Simulation summary

Within r²SCAN + SOC, Fe3CoP2 (space group Pmc2_1, no. 26) is found to have an orbital moments (spins along a, Co) of 0.053 μB and an orbital moments (spins along b, Co) of 0.047 μB.
FrCuVF6 (space group Imma) was studied in r²SCAN+U, where its energy above hull equals 0.0 meV/atom, its density equals 5.27 g/cm³ and its formation energy with spin-orbit coupling equals -2.766 eV/atom.
Within r²SCAN+rVV10, Cs2AgI (space group Cmcm, no. 63) is found to have a states at the Fermi level of 0.11 per eV per atom.
Within r²SCAN, Cs3Ag2F9 (space group P-3m1, no. 164) is found to have a field gradient Vzz (Ag) of 0.36 ×10²¹ V/m² and a field gradient's asymmetry (Ag) of 0.00.
Within r²SCAN, U4FeGa12 (space group Im-3m, no. 229) is found to have a mean Bader basin volume (U) of 21.4 Å³, a mean Bader basin volume (Fe) of 14.0 Å³ and a mean Bader basin volume (Ga) of 18.0 Å³.
WCo3Ni4 (space group I4/mmm, no. 139) was studied in r²SCAN, where its resistivity times mean free path along worst axis equals 27.6 ×10⁻¹⁶ Ω m² and its spin polarisation of current equals 14 %.
Na2AuGaF6 (space group C2/m, no. 12) ((100) biaxial strain, ε_∥ = +1%, ε_⊥ = 0) was studied in HSE06, where its mean distance to the nearest neighbour equals 1.995 Å, its shortest distance from Na to its first shell of neighbours equals 2.285 Å and its longest distance from Na to its first shell of neighbours equals 2.472 Å.
Within r²SCAN, Ca2AgGa (space group Fm-3m, no. 225) is found to have a plasma frequency of 5.60 eV, a rms Fermi velocity of 7.10 ×10⁵ m/s and a resistivity times mean free path of 11.6 ×10⁻¹⁶ Ω m².
The complex formed by Ge at the Al position and Zr at the Al position in alpha-Al2O3 (space group R-3c, no. 167) was studied in HSE06 (remark: some electrons of Ge_Al–Zr_Al(-4) may be the host's own; Ge_Al–Zr_Al(-4) may not be converged; the host may rearrange around Ge_Al–Zr_Al(-4); some electrons of Ge_Al(-3) may be the host's own), where its binding energy (positive if they attract) (Ge_Al(-3) + Zr_Al(-1) → Ge_Al–Zr_Al(-4)) equals 0.99 eV.
t-ZrO2(100) with a Pd7Se2(10-1) overlayer was studied in r²SCAN+rVV10 (remark: this method failed a lab check: work of separation), where its work of separation equals 1.16 J/m².
Within r²SCAN, Zr2C (space group P4_2/mnm, no. 136) is found to have a resistivity times mean free path along worst axis of 14.9 ×10⁻¹⁶ Ω m².
Zn2Mn3O8 (space group C2/m, no. 12) (T = 300 K) was studied in r²SCAN+U, where its cubic forces at classical thermal displacements percent of harmonic equals 14, its four phonon percent of heat carrying phonons scattering equals 8 and its tunnelling percent of conductivity equals 3.
Within r²SCAN, ZrNiGa (space group P-62m, no. 189) is found to have a resistivity times mean free path along worst axis of 229 ×10⁻¹⁶ Ω m².
Within r²SCAN, Zr8Tc(1 0 0) (space group C2/m, no. 12) is found to have a work function of 3.33 eV.
Within r²SCAN, Yb(HF)(BF4)2F (space group P21/m) is found to have a net magnetic moment of 0.07 μB per atom.
Within r²SCAN, CoCu2Al3 (space group P4/mmm, no. 123) is found to have a field gradient Vzz (Co) of 0.82 ×10²¹ V/m², a field gradient's asymmetry (Co) of 0.00, a quadrupole coupling size (Co) of 8.31 MHz, a highest NQR line (Co) of 1.78 MHz, a field gradient Vzz (Cu) of -1.08 ×10²¹ V/m² and a field gradient's asymmetry (Cu) of 0.00.
LaSc2CrTe6 (space group Cmc21) was studied in harmonic phonons (r²SCAN, with PBEsol+U's Born charges), where its lowest optical phonon at Γ (negative if imaginary) by r2SCAN equals 29 cm⁻¹, its highest phonon at Γ without the LO shift by r2SCAN equals 247 cm⁻¹, its lowest phonon among the waves that double the cell (negative if imaginary) by r2SCAN equals 20 cm⁻¹, its most imaginary phonon (negative, or 0 if there is none) by r2SCAN equals 0 cm⁻¹, its top of the phonon spectrum by r2SCAN equals 247 cm⁻¹ and its mean phonon frequency by r2SCAN equals 123 cm⁻¹.
Within r²SCAN, wadsleyite (Mg2SiO4) (space group Imma) (remark: without LO-TO splitting) is found to have a highest zone-center phonon frequency of 945 cm⁻¹. As measured, Mg2SiO4 (Fd-3m) has a highest zone-centre phonon of 834 cm⁻¹ (Raman).
Bi2VAsO8 (space group I-4, no. 82) was studied in PBEsol, where its volume equals 12.6 Å³ per atom.
The 119Sn Mössbauer parameters of LaIr2Sn4 (space group Pnma, no. 62) was studied in r²SCAN, where its mean isomer shift against CaSnO3 or SnO2 equals 1.79 mm/s.
Within r²SCAN+rVV10, Cs2CuPuBr6 (space group C2/m, no. 12) is found to have an effective density of valence states at 300 K of 8.4e+20 per cm³, a distance to the next valence band of its spin of 0.21 eV and a distance to the valence top of the other spin of 0.33 eV.
Within r²SCAN, ordered Sn0.25Si0.125Ge0.625 (space group Cm, no. 8) (+1% (001) biaxial strain) is found to have a lowest optical phonon at the zone centre (negative if imaginary) of 51.13 cm⁻¹.
Within HSE06 + SOC, defect chalcopyrite CdIn2Te4 (space group I-4) is found to have a undoped Seebeck coefficient (a, 900 K) of -475 μV/K and a undoped Seebeck coefficient (c, 900 K) of -301 μV/K.
Cu2NiTeO6 (space group Ibca, no. 73) was studied in r²SCAN+U, where its bulk modulus equals 167 GPa.
Gd2CoGa8 (space group P4/mmm, no. 123) was studied in r²SCAN, where its field gradient Vzz (Gd) equals -0.33 ×10²¹ V/m², its field gradient's asymmetry (Gd) equals 0.98, its quadrupole coupling size (Gd) equals 10.3 MHz, its highest NQR line (Gd) equals 5.89 MHz, its field gradient Vzz (Co) equals -0.99 ×10²¹ V/m² and its field gradient's asymmetry (Co) equals 0.30.
A neutral Ta vacancy in Ta2Mn3Ge (space group P63/mmc) (36-atom cell) was studied in r²SCAN, where its density of states within about 0.4 eV of the Fermi level equals 0.810 states/eV per atom, its spin polarisation near the Fermi level equals 3.63 %, its net spin moment of the cell equals 28.19 μB and its largest spin moment on one atom equals 2.234 μB.
A random substitutional alloy of La(RhxCo1−x)2Ge2 (x = 0.75) (space group I4/mmm, no. 139) was studied in r²SCAN, where its volume equals 18.4 Å³ per atom.
GdPdSb (space group P6_3mc, no. 186) was studied in r²SCAN, where its states at the Fermi level equals 0.095 per eV per atom.
Rb2Co2RhS4 (space group Fmmm, no. 69) was studied in r²SCAN, where its hole mass (along b) equals 1.8 m_e, its hole mass (along a) equals 5.1 m_e and its hole mass (along c) equals 22 m_e.
Rb3LaNp2Te6 (space group C2/m, no. 12) was studied in r²SCAN+rVV10, where its other spins edge below the valence band top equals 0.93 eV and its other spins edge above the conduction band bottom equals 0.28 eV.
AgCuZnGeTe4 (space group I-4, no. 82) was studied in r²SCAN+rVV10, where its absorption of a small sphere in water (400 to 700 nm) equals 7.2 μm²/μm³ and its absorption of a small sphere in water (700 to 1350 nm) equals 4.9 μm²/μm³.
Within HSE06 + SOC, positive charge carriers (holes) in monoclinic double perovskite Sr2ScNbO6 is found to have a highest power factor over relaxation time (300 K) of 32 ×10¹⁰ W/(m K² s), a highest power factor over relaxation time (600 K) of 50 ×10¹⁰ W/(m K² s) and a highest power factor over relaxation time (900 K) of 57 ×10¹⁰ W/(m K² s).